Simulation summary

orthorhombic Ag7Zn2Al2 in Imm2, no. 44
functional: r²SCAN
calculated band gap: 0.00 eV

bcc K, (001) plane strained biaxially by +1%
functional: AM05
calculated band gap: 0.00 eV
expt.: unstrained K (bcc, Im-3m): band gap = 0 eV (a metal, no gap)

β-PbO
functional: evGW0@PBEsol
calculated band gap: 2.66 eV
expt.: band gap = 2.67 eV (orthorhombic, 300 K, indirect)

double perovskite Sr2CaWO6 in P21/c, no. 14
functional: revPBE
calculated band gap: 3.15 eV
expt.: band gap = 3.51 eV (double perovskite, powder, optical gap quoted from earlier work)